{"compound": "CaBr2Cl4", "space_group": "P2/m", "method": "r2SCAN, of the electrons alone, at long wavelengths", "refractive index anisotropy (Δn)": 0.930}
{"compound": "YCo4B", "space_group": "P6/mmm", "method": "DFT (PBE)", "ρ_calc [g cm⁻³]": 7.52, "signed distance to the hull of all other phases (positive above) [meV per atom]": 11, "atomisation energy per atom [eV/atom]": 5.39, "total DOS at the Fermi energy [per eV per atom]": 1.29}
{"compound": "K3Sb", "space_group": "No. 194", "method": "GW (G0W0@PBE)", "calculated minimum direct band gap [eV]": 0.832, "experimental value": "band gap = 1.1 eV (hexagonal, n-type photocathode)"}
{"compound": "MoWCSi", "space_group": "No. 156", "method": "DFT (PBEsol)", "lowest optical phonon frequency at Γ (imaginary shown as negative) [1/cm]": 169.0, "phonon-induced electrical resistivity parallel to the basal plane at 300 K [μΩ·cm]": 26.64, "ρ_ph(300 K) along c [μΩ·cm]": 13.73, "electron-phonon coupling strength λ": 0.313, "electron MFP at 300 K [nm]": 7.988}
{"compound": "Os5Nb3Si4", "space_group": "No. 6", "method": "DFT (PBE)", "mean atomic volume [Å³ per atom]": 14.8}
{"compound": "Ti", "space_group": "No. 191", "system": "external pressure of 12 GPa", "method": "DFT (PBE)", "mean atomic volume [Å³ per atom]": 15.6, "experimental value": "Ti (P63/mmc) at ambient pressure: volume = 17.66 Å³/atom (diffraction)"}
{"compound": "In3Ag", "space_group": "No. 164", "method": "PBE+D3(BJ)", "formation energy per atom [eV/atom]": 0.04}
{"compound": "LaPd3S4", "space_group": "Pm-3n", "system": "(211) surface", "method": "r2SCAN+rVV10", "work function Φ [eV]": 4.88}
{"compound": "ZnNi2Co3", "space_group": "No. 12", "system": "double counting: fixed, kelvin: 600", "method": "PBEsol+DMFT at 600 K with a fixed double counting, paramagnetic", "gap in the paramagnetic DMFT spectral function [eV]": 0.0, "mass enhancement m*/m from DFT+DMFT": 2.3, "coefficient of the T-linear electronic heat capacity per formula unit in DMFT [mJ/(mol K²)]": 78.9, "largest long-lived local moment of the paramagnet along a single axis from dynamical mean-field theory [μB]": 0.8, "maximum instantaneous local moment along a single axis (DMFT) [μB]": 1.60}
{"compound": "carbon-doped GaP with a dopant concentration of 10^17.7 cm⁻³, annealed at 500 °C after growth at 700 °C, an anion share of 0.2 and a hydrogen pressure of 10^−2 bar", "method": "VASP (PBEsol with hybrid band edges)", "decimal logarithm of the hole number density per cubic centimetre": 17.49, "base-10 logarithm of the compensating charge per cubic centimeter": 16.7, "dopant chemical potential relative to saturation [eV]": 1.17}
{"compound": "Hf2Ba3GeO9", "space_group": "No. 164", "method": "r2SCANh", "formation energy per atom [eV/atom]": -3.25}
{"compound": "Mo4S5Se3", "space_group": "No. 156", "system": "(0001) in-plane biaxial strain of +2.4%", "method": "SCAN", "calculated band gap [eV]": 0.26}
{"compound": "Rb2CaBr4", "space_group": "I4/mmm", "method": "r2SCAN+rVV10", "net magnetic moment μ [μ_B/atom]": 0.00}
{"compound": "NbC", "space_group": "No. 187", "method": "SevenNet-l3i5 (machine-learned potential)", "lowest optical phonon frequency at Γ (imaginary shown as negative) [1/cm]": 402.6}
{"compound": "Ge3SiO8", "space_group": "No. 12", "system": "[100] axis strained uniaxially by +0.75%", "method": "HSE06@PBE", "calculated band gap [eV]": 4.13}
{"compound": "Ho4OsCu3", "space_group": "Pmn21", "method": "r2SCAN meta-GGA", "mean atomic volume [Å³ per atom]": 20.8}
{"compound": "LiBC", "space_group": "No. 194", "system": "external pressure of 3 GPa", "method": "DFT (PBEsol)", "cell length a [Å]": 2.730, "lattice parameter c [Å]": 6.846, "ρ_calc [g cm⁻³]": 2.237, "⟨d_NN⟩ [Å]": 1.826, "minimum first-shell distance around Li [Å]": 2.327, "d_max from Li to its first coordination shell [Å]": 2.327, "experimental value": "LiBC (hexagonal layered, ordered B-C layers, P63/mmc) at ambient pressure: a = 2.75, c = 7.058 Å (x-ray diffraction)"}
{"compound": "Zr4Ni5Sn4", "space_group": "R3m", "method": "DFT (PBE)", "net magnetic moment μ [μ_B/atom]": 0.00}
{"compound": "MgSr2O2Cl2", "space_group": "No. 139", "method": "HSE06 hybrid DFT", "calculated band gap [eV]": 5.27}
{"compound": "rock-salt LuBi", "space_group": "Fm-3m", "method": "phonons alone in r2SCAN, at 300 K", "electron MFP at 300 K from r²SCAN [nm]": 31.4}
{"compound": "CaCN2", "space_group": "No. 166", "system": "(0001) in-plane biaxial strain of +1.6%", "method": "DFT (PBEsol)", "calculated band gap [eV]": 3.41}
{"compound": "delta-SnAu", "system": "(11-20) in-plane biaxial strain of +1.6%", "method": "DFT (PBEsol)", "D(E) averaged from about 0.2 eV below to about 0.2 eV above E_F [states/eV per atom]": 0.339, "average v_F [10⁵ m/s]": 11.30, "isotropically averaged Drude plasma energy [eV]": 7.324, "mean ρ_0 × λ over crystal directions [10⁻¹⁶ Ω m²]": 11.00, "energy relative to the unstrained structure [meV per atom]": 3.392, "mean biaxial stress (tension positive) [GPa]": 1.491}
{"compound": "Ta2BaK2O7", "space_group": "No. 139", "method": "r2SCAN meta-GGA", "low-frequency dielectric constant": 40.0}
{"compound": "GaYN2", "space_group": "No. 115", "system": "(001) in-plane biaxial strain of -2%", "method": "GW (G0W0@PBEsol)", "calculated minimum direct band gap [eV]": 2.695}
{"compound": "Ga2Pt2Ca", "space_group": "No. 139", "method": "r2SCAN meta-GGA", "solar absorptance of a flat surface [%]": 30, "plasmonic figure of merit −ε′/ε″ at 633 nm": 1.13, "reflectance R at λ = 633 nm [%]": 73, "visible light transmittance of a film 10 nm thick [%]": 40}
{"compound": "cubic TiC", "system": "strained +3.38% in shear between [110] and [001]", "method": "r2SCAN meta-GGA", "lowest optical phonon frequency at Γ (imaginary shown as negative) [1/cm]": 490.6, "electron-phonon coupling strength λ": 0.221, "electron MFP at 300 K [nm]": 21.57}
{"compound": "Ta2LaO5N", "space_group": "No. 123", "method": "HSE06 hybrid DFT", "calculated band gap [eV]": 2.07}
{"compound": "Hg", "space_group": "No. 191", "method": "DFT (PBEsol)", "remark": "without LO-TO splitting", "highest-frequency Γ mode without LO–TO splitting [1/cm]": 75}
{"compound": "Pt3Mg4Sb4", "space_group": "No. 121", "method": "r2SCAN meta-GGA", "ρ_calc [g cm⁻³]": 7.99, "atomisation energy per atom [eV/atom]": 3.77, "total DOS at the Fermi energy [per eV per atom]": 0.424}
{"compound": "Fe2O5P", "space_group": "No. 109", "method": "PBE0", "max. atomic moment [μB]": 3.81, "spontaneous magnetization [T]": 0.00, "energy advantage of parallel spin alignment over the best alternative arrangement [meV per magnetic atom]": -51, "experimental value": "Fe2O5P (Pnma): ordered moment = 4.22 μB (for Fe, the larger of two iron sites, at 12.1 K)"}
{"compound": "zinc-blende AlAs", "space_group": "F-43m", "system": "-0.5% uniaxial strain along [001]", "method": "DFT-LDA", "calculated band gap [eV]": 1.32, "experimental value": "unstrained AlAs (F-43m): band gap = 2.23 eV (4 K)"}
{"compound": "Co3Te4", "space_group": "C2/m", "method": "r2SCAN+rVV10", "ρ_calc [g cm⁻³]": 7.90, "signed distance to the hull of all other phases (positive above) [meV per atom]": 125, "atomisation energy per atom [eV/atom]": 3.61, "total DOS at the Fermi energy [per eV per atom]": 0.32}